DFT results

NiP2F12 in P-1; r²SCAN+U+rVV10; G: 21.7 GPa; modulus of elasticity in tension: 53.0 GPa; Poisson ratio (ν): 0.22; calculated density: 3.59 g/cm³; bulk modulus: 29.6 GPa; universal anisotropy index (5G_V/GR + KV/KR − 6): 0.90
alpha-Mn2O3 in Pbca; DFT-r2SCAN; lattice constant a: 9.385 Å; unit-cell edge length b: 9.451 Å; unit-cell parameter c: 9.381 Å [measured: a = 9.412, b = 9.418, c = 9.423 Å (diffraction, on the paper's own axes)]
Li4Sc3NpSe8 in R-3m; r²SCAN shifted to the HSE06 gap; calculated E_onset − Eg: 0.13 eV; absorption threshold for vertical transitions at α = 10 μm⁻¹: 2.21 eV; direct absorption coefficient at 589 nm: 5.9 per μm; photovoltaic efficiency limit of a 0.5 μm film from direct optical transitions: 27.7 %
Sc2O3 in Ia-3, P migration by the interstitial mechanism, bixbyite, charge -1; DFT-HSE06; migration barrier for 3D diffusion: 1.22 eV